First-principles data

We ran r2SCAN on AgGaSnO₄ in #82 and found that its lowest optical phonon frequency at Γ (imaginary shown as negative) is 52.41 cm-1. When calcium monoaluminate in #11 (-0.8% biaxial strain in the (001) plane) is calculated with SevenNet-0 (machine-learned potential), the lowest optical phonon frequency at Γ (imaginary shown as negative) is 131.7 cm-1. When Ir₂RhAl₃ in #65 (-1% biaxial strain in the (001) plane) is calculated with PBEsol, the lowest optical phonon frequency at Γ (imaginary shown as negative) is 110.8 cm-1. When lithium indium ditelluride in #164 (+1.5% uniaxial strain along [11-20]) is calculated with LDA, the lowest optical phonon frequency at Γ (imaginary shown as negative) is 89.45 cm-1. When Ag₈Al in #139 (-1.5% biaxial strain in the (110) plane) is calculated with EAM (force field), the lowest optical phonon frequency at Γ (imaginary shown as negative) is 90.99 cm-1. We ran AM05 on antiperovskite Ti₃InN (+4.5% uniaxial strain along [001]) and found that its lowest optical phonon frequency at Γ (imaginary shown as negative) is 165.0 cm-1. We ran EAM (force field) on WAgNi₄ in #216 and found that its lowest optical phonon frequency at Γ (imaginary shown as negative) is 79.17 cm-1. When BaAgSi in #194 is calculated with PBEsol, the lowest optical phonon frequency at Γ (imaginary shown as negative) is 59.89 cm-1, the phonon-limited basal-plane resistivity at 300 K is 25.02 μΩ cm, the phonon-limited electrical resistivity ρc at 300 K is 146.3 μΩ cm, the λ is 0.485 and the electron mean free path at 300 K is 4.399 nm. When TiIrRhPt in Pmmm (-3% uniaxial strain along [100]) is calculated with HSE06, the lowest optical phonon frequency at Γ (imaginary shown as negative) is 121.3 cm-1. We ran PET-MAD-S 1.6 (machine-learned potential) on TaNbCuAl₃ in #160 (-2% uniaxial strain along [1-100]) and found that its lowest optical phonon frequency at Γ (imaginary shown as negative) is 119.1 cm-1. When MoAl₅ in #38 is calculated with PBEsol, the lowest optical phonon frequency at Γ (imaginary shown as negative) is 129.3 cm-1. When Cu2CdSiSeTe3 in Cm (-3% uniaxial strain along [100], other dimensions held) is calculated with PBEsol, the lowest optical phonon frequency at Γ (imaginary shown as negative) is 37.87 cm-1. When Na2CuGaF6 in C2/m is calculated with PBEsol+D3(BJ), the lowest optical phonon frequency at Γ (imaginary shown as negative) is -25.54 cm-1, the average ε∞ is 2.223 and the zero-frequency electronic refractive index (directional average) is 1.491. We ran SevenNet-0 (machine-learned potential) on V₆Pd₂CuAu in #38 (-1% uniaxial strain along [001]) and found that its lowest optical phonon frequency at Γ (imaginary shown as negative) is 48.03 cm-1. We ran PBEsol on Sc₄TiO₈ in #12 (-0.75% biaxial strain in the (010) plane) and found that its lowest optical phonon frequency at Γ (imaginary shown as negative) is -196.6 cm-1, its average ε∞ is 4.885 and its zero-frequency electronic refractive index (directional average) is 2.210. When 2H-WS2 in P63/mmc (+2% biaxial strain in the (0001) plane) is calculated with rev-vdW-DF2, the lowest optical phonon frequency at Γ (imaginary shown as negative) is 25.52 cm-1, the mean κ_lat (T = 300 K) is 109.0 W/(m·K), the phonon thermal conductivity κph in the plane normal to c at 300 K is 161.9 W/(m·K), the lattice contribution to the c-axis thermal conductivity at 300 K is 3.188 W/(m·K) and the mean κ_lat of the monoisotopic crystal at T = 300 K is 149.1 W/(m·K). When unstrained WS2 (P63/mmc) is measured, the thermal conductivity is 53 W/(m K) (bilayer), the thermal conductivity is 124 W/(m K) (in the basal plane, 295 K) and the thermal conductivity is 1.7 W/(m K) (along c, 295 K). We ran PBEsol on AgCuGa₂Te₃S in #8 (+3% biaxial strain in the (001) plane) and found that its lowest optical phonon frequency at Γ (imaginary shown as negative) is 43.81 cm-1. We ran r2SCAN on Li₂CrOCl₅ in #8 and found that its lowest optical phonon frequency at Γ (imaginary shown as negative) is 38.10 cm-1. We ran PBEsol on Sr₂SbCl in #166 (on the lattice of Sr2AsCl) and found that its lowest optical phonon frequency at Γ (imaginary shown as negative) is 110.2 cm-1. We ran SevenNet-l3i5 (machine-learned potential) on Ti₄PdHg in #123 and found that its lowest optical phonon frequency at Γ (imaginary shown as negative) is 62.32 cm-1. When GaBP₂ in #115 (-0.5% uniaxial strain along [001]) is calculated with PBEsol, the lowest optical phonon frequency at Γ (imaginary shown as negative) is 161.4 cm-1, the mean κ_lat (T = 300 K) is 79.98 W/(m·K), the phonon thermal conductivity κph in the plane normal to c at 300 K is 88.38 W/(m·K), the lattice contribution to the c-axis thermal conductivity at 300 K is 63.17 W/(m·K) and the mean κ_lat of the monoisotopic crystal at T = 300 K is 87.50 W/(m·K). When Ag4Cd2SiGeSe4Te4 in C2 is calculated with MACE-MPA-0 (machine-learned potential), the lowest optical phonon frequency at Γ (imaginary shown as negative) is 13.85 cm-1. When Ge3Sn2C3 in Fmm2 is calculated with PBEsol, the lowest optical phonon frequency at Γ (imaginary shown as negative) is 105.1 cm-1. We ran PET-OMat-S (machine-learned potential) on ZnZr₃ in #187 and found that its lowest optical phonon frequency at Γ (imaginary shown as negative) is 56.43 cm-1.